{"formula": "Ti6Al3C2N", "sg": "#8", "case": "biaxial ε∥ = -1.2%, (010) plane", "xc": "DFT-PBEsol", "density of states within about 0.4 eV of the Fermi level [states/eV per atom]": 0.436, "energy relative to the unstrained cell [meV/atom]": 4.042, "mean in-plane stress, positive in tension [GPa]": -4.222}
{"formula": "YNi2Zn3", "sg": "#191", "case": "V_Y⁰ defect, 36-atom host supercell", "xc": "r²SCAN+rVV10", "density of states within about 0.4 eV of the Fermi level [states/eV per atom]": 0.550}
{"formula": "WTi2VO8", "sg": "Cmmm", "case": "N substituting for O (next to 2 Ti and 1 V), 1 in 16", "xc": "r²SCAN+D3(BJ)", "remark": "not the ground state", "density of states within about 0.4 eV of the Fermi level [states/eV per atom]": 0.267, "spin polarisation near the Fermi level [%]": 54.19, "net spin moment of the cell [μB]": 4.999, "largest spin moment on one atom [μB]": 1.774}
{"formula": "VNbO4", "sg": "#51", "case": "O_i⁰ defect, 24-atom host supercell", "xc": "DFT (r2SCAN)", "density of states within about 0.4 eV of the Fermi level [states/eV per atom]": 0.264, "spin polarisation near the Fermi level [%]": 57.28, "net spin moment of the cell [μB]": 5.101, "largest spin moment on one atom [μB]": 1.171}
{"formula": "FeCoPt6", "sg": "Fm-3m", "case": "1 + 1 superlattice", "xc": "DFT (r2SCAN)", "density of states within about 0.4 eV of the Fermi level [states/eV per atom]": 0.736, "spin polarisation near the Fermi level [%]": -17.35, "largest spin moment on one atom [μB]": 3.523, "orbital moment of the most magnetic element [μB]": 0.085}
{"formula": "V2W", "sg": "#227", "case": "Cr_V defect, 1-in-16 replacement", "xc": "DFT-PBEsol", "density of states within about 0.4 eV of the Fermi level [states/eV per atom]": 0.764}
{"formula": "Hf3Ta2WN6", "sg": "#156", "case": "under uniaxial strain of +1.5% in the [11-20] direction", "xc": "DFT (LDA)", "density of states within about 0.4 eV of the Fermi level [states/eV per atom]": 0.333}
{"formula": "Y2AgAuTe", "sg": "#38", "xc": "DFT (LDA)", "density of states within about 0.4 eV of the Fermi level [states/eV per atom]": 0.854}
{"formula": "Hf3Rh2CuGaAl2", "sg": "#8", "xc": "DFT (r2SCAN)", "remark": "doubtful: the average over energy may be far from the value at the Fermi level itself, and can even change the other way", "density of states within about 0.4 eV of the Fermi level [states/eV per atom]": 0.333}
{"formula": "B2 MgTb", "measured": "ordered moment 7.34 μB (for Tb, 4.2 K, neutron diffraction)", "xc": "DFT (r2SCAN)", "remark": "doubtful: the cells may be in different spin or electronic states, so their differences needn't come from the stated change", "density of states within about 0.4 eV of the Fermi level [states/eV per atom]": 2.517, "spin polarisation near the Fermi level [%]": -66.40, "largest spin moment on one atom [μB]": 6.225}
{"formula": "U2BiSbTe2", "sg": "P-4m2", "case": "1 + 1 superlattice", "xc": "PBEsol+SOC", "density of states within about 0.4 eV of the Fermi level [states/eV per atom]": 1.923, "largest spin moment on one atom [μB]": 2.011, "largest orbital moment on one atom, in size [μB]": 2.787}
{"formula": "La2Co4Si3Ge", "sg": "#38", "xc": "DFT-PBEsol", "remark": "doubtful: it relaxed to a cell whose proportions differ from the given one's by over 8%", "density of states within about 0.4 eV of the Fermi level [states/eV per atom]": 0.799, "shear modulus (Hill average) [GPa]": 76.62, "Young's modulus (Hill average) [GPa]": 191.8, "highest zone-centre vibration of the computed cell [cm⁻¹]": 385.4, "energy of mixing from LaCo2Ge2 and LaCo2Si2 in the I4/mmm structure [meV/atom]": -0.698, "Poisson's ratio (Hill average)": 0.252}
{"formula": "In4Al2N3Sb3", "sg": "#156", "xc": "DFT-PBEsol", "density of states within about 0.4 eV of the Fermi level [states/eV per atom]": 0.327}
{"formula": "MgNi2P2", "sg": "#139", "xc": "MS-PBEl", "density of states within about 0.4 eV of the Fermi level [states/eV per atom]": 0.415}
{"formula": "Mg4La2NiAu", "sg": "#38", "case": "V_Mg⁰ defect (next to 1 Au, 5 La, 4 Mg and 2 Ni), 32-atom host supercell", "xc": "DFT (r2SCAN)", "density of states within about 0.4 eV of the Fermi level [states/eV per atom]": 0.630}
{"formula": "Ca2Zn2In", "sg": "#127", "xc": "DFT (LDA)", "density of states within about 0.4 eV of the Fermi level [states/eV per atom]": 0.595}
{"formula": "Sn3VSe3Te5", "sg": "#156", "case": "in the Mo3VSe3Te5 lattice", "xc": "r²SCAN+rVV10", "density of states within about 0.4 eV of the Fermi level [states/eV per atom]": 0.553, "spin polarisation near the Fermi level [%]": 1.71, "largest spin moment on one atom [μB]": 1.093}
{"formula": "Nb3S4", "sg": "P63/m", "case": "Rh substituting for Nb, 1 in 12", "xc": "WC", "density of states within about 0.4 eV of the Fermi level [states/eV per atom]": 0.437}
{"formula": "Ca2Pt5AuAl4", "sg": "#65", "case": "under uniaxial strain of +1.5% in the [001] direction", "xc": "WC", "remark": "doubtful", "density of states within about 0.4 eV of the Fermi level [states/eV per atom]": 0.322, "energy relative to the unstrained cell [meV/atom]": 2.751}
{"formula": "YTiGe", "sg": "#139", "xc": "DFT (r2SCAN)", "density of states within about 0.4 eV of the Fermi level [states/eV per atom]": 0.522, "spin polarisation near the Fermi level [%]": 27.53, "largest spin moment on one atom [μB]": 1.098}
{"formula": "Ni6Mn5Fe", "sg": "#12", "xc": "DFT (r2SCAN)", "remark": "doubtful: it relaxed to a cell whose proportions differ from the given one's by over 8%", "density of states within about 0.4 eV of the Fermi level [states/eV per atom]": 0.518, "spin polarisation near the Fermi level [%]": -42.78, "largest spin moment on one atom [μB]": 3.764, "energy of mixing from NiFe and NiMn in the P2/m structure [meV/atom]": -6.771}
{"formula": "CrMnCoSi", "sg": "#216", "case": "Cr_Co⁰ defect, 32-atom host supercell", "xc": "r²SCAN+rVV10", "remark": "doubtful: the run may have ended in a false, metastable or unconverged electronic or spin state", "density of states within about 0.4 eV of the Fermi level [states/eV per atom]": 0.450, "spin polarisation near the Fermi level [%]": 29.63, "net spin moment of the cell [μB]": 60.94, "largest spin moment on one atom [μB]": 3.527}
{"formula": "VTaS4", "sg": "#13", "xc": "hybrid DFT (HSE06)", "density of states within about 0.4 eV of the Fermi level [states/eV per atom]": 0.421}
{"formula": "ordered Sn0.5Ge0.25Si0.25", "sg": "#164", "case": "V_Ge⁰ defect, 32-atom host supercell", "xc": "DFT (r2SCAN)", "density of states within about 0.4 eV of the Fermi level [states/eV per atom]": 0.259}
{"formula": "Nb2GaC", "sg": "#160", "xc": "DFT (r2SCAN)", "density of states within about 0.4 eV of the Fermi level [states/eV per atom]": 0.346}
{"formula": "La2Pd6Ga", "sg": "#12", "xc": "DFT (LDA)", "density of states within about 0.4 eV of the Fermi level [states/eV per atom]": 0.390}
{"formula": "Ti2BN", "sg": "Cmcm", "case": "neutral N vacancy, 32-atom cell", "xc": "r²SCAN+rVV10", "density of states within about 0.4 eV of the Fermi level [states/eV per atom]": 0.395}
{"formula": "Ba3Sr2Ca", "sg": "Cmmm", "case": "neutral Sr interstitial, 24-atom cell", "xc": "DFT (r2SCAN)", "density of states within about 0.4 eV of the Fermi level [states/eV per atom]": 1.438}
{"formula": "Ta2CoNi3", "sg": "#166", "xc": "DFT-PBEsol", "density of states within about 0.4 eV of the Fermi level [states/eV per atom]": 1.188, "shear modulus (Hill average) [GPa]": 118.4, "Young's modulus (Hill average) [GPa]": 307.9, "highest zone-centre vibration of the computed cell [cm⁻¹]": 409.1, "Poisson's ratio (Hill average)": 0.300, "longitudinal speed of sound in a polycrystal [km/s]": 5.580}
{"formula": "SrCaPd4Al2", "sg": "#25", "case": "superlattice with a 1 + 1 repeat", "xc": "BEEF-vdW", "density of states within about 0.4 eV of the Fermi level [states/eV per atom]": 0.381}
{"formula": "Co4PtNiAl2", "sg": "#12", "case": "Sn_Al defect, 1-in-8 replacement", "xc": "HSE12", "density of states within about 0.4 eV of the Fermi level [states/eV per atom]": 0.198, "spin polarisation near the Fermi level [%]": 8.84, "net spin moment of the cell [μB]": 34.65, "largest spin moment on one atom [μB]": 2.294}
{"formula": "Hf4PtSe5Te5", "sg": "#156", "xc": "rev-vdW-DF2", "density of states within about 0.4 eV of the Fermi level [states/eV per atom]": 0.254}